ZnCr2O4 (Fd-3m): calculated and measured properties

Formation energy. In the lab it is -1550 kJ/mol, or -2.29 eV/atom (formation enthalpy, 298 K, thermochemical tables), -1554 kJ/mol, or -2.3008 eV/atom (formation enthalpy, 298 K), -1548.1 kJ/mol, or -2.2921 eV/atom (formation enthalpy, 298 K) and -1539 kJ/mol, or -2.279 eV/atom (formation enthalpy, third-law analysis of published high-temperature equilibria). Calculations give -2.007 eV/atom with BLYP, -2.281 eV/atom with HSEsol, -2.218 eV/atom with PBE0, -1.749 eV/atom with revPBE, -1.879 eV/atom with PBE+D3, -2.33 eV/atom with B3LYP, -2.072 eV/atom with LDA, -1.777 eV/atom with revPBE+D3, -1.867 eV/atom with PBE, -1.904 eV/atom with PBEsol, -2.278 eV/atom with r²SCAN, -2.208 eV/atom with HSE06, -2.01 eV/atom with rev-vdW-DF2 and -2.226 eV/atom with HSE06+D3.

Heat capacity at 300 K. In the lab it is 128.6 J/(mol K) (heat capacity, powder, 298.15 K, DSC) and 143.36 J/(mol K) (heat capacity, 298 K). Calculations give 127.4 J/(K mol ZnCr2O4) with r²SCAN+U, quasi-harmonic to first order, at constant pressure, 128.1 J/(K mol ZnCr2O4) with r²SCAN, quasi-harmonic to first order, at constant pressure, with the electrons' part, if any, 126.7 J/(K mol ZnCr2O4) with a learned potential, quasi-harmonic to first order, at constant pressure, on a structure that the potential relaxed and DFT didn't and 130.2 J/(K mol ZnCr2O4) with PBEsol, quasi-harmonic to first order, at constant pressure, with the electrons' part, if any.

Lattice constant a. In the lab it is 8.327 Å (spinel, X-ray diffraction), 8.352 Å (zincochromite, spinel type), 8.33 Å (H1_1 (spinel type), diffraction) and 8.321 Å (spinel). Calculations give 8.33 Å with r²SCAN+U, 8.245 Å with HSEsol, 8.163 Å with LDA, 8.265 Å with PBEsol, 8.427 Å with PBE+U, 8.319 Å with PBE0, 8.339 Å with revTPSS, 8.321 Å with HSE06, 8.272 Å with AM05, 8.322 Å with r²SCAN, 8.293 Å with vdW-DF-cx, 8.294 Å with r²SCAN+rVV10, 8.415 Å with rVV10 and 8.33 Å with PBE+D3.

Volume. Measurements give 10.32 Å³/atom (298 K, diffraction). Calculations give 10.28 Å³/atom with PBE0, 10.26 Å³/atom with MS2, 10.27 Å³/atom with vdW-DF3-opt2, 10.09 Å³/atom with HSE06+D3, 10.19 Å³/atom with r²SCAN+D3, 10.56 Å³/atom with B3LYP, 10.75 Å³/atom with revPBE, 10.11 Å³/atom with AM05, 10.28 Å³/atom with HSE06, 10.27 Å³/atom with r²SCAN, 10.51 Å³/atom with PBE, 11.11 Å³/atom with vdW-DF2, 9.71 Å³/atom with LDA and 10.08 Å³/atom with PBEsol.

Highest zone-center phonon (calculated without LO-TO splitting). In the lab it is 688 cm⁻¹ (cubic spinel, single crystal, 300 K, Raman scattering) and 684 cm⁻¹ (cubic normal spinel, powder, 300 K, Raman). Calculations give 668 cm⁻¹ with PBEsol, 701 cm⁻¹ with PBE0, 687 cm⁻¹ with r²SCAN+U, harmonic, 645 cm⁻¹ with PBE, 699 cm⁻¹ with HSE06, 625 cm⁻¹ with vdW-DF2, 692 cm⁻¹ with LDA, 662 cm⁻¹ with PBE+D3, 630 cm⁻¹ with BLYP, 715 cm⁻¹ with HSEsol, 687 cm⁻¹ with r²SCAN, 666 cm⁻¹ with vdW-DF-cx, 724 cm⁻¹ with r²SCAN0 and 668 cm⁻¹ with PBEsol, harmonic, on the crystal relaxed again in that.

Curie-Weiss temperature. In the lab it is -380 K (spinel), -392 K (spinel), -390 K (spinel, magnetic susceptibility) and -398 K (from the magnetic susceptibility, on a polycrystal). Calculations give -141 K with r²SCAN+U.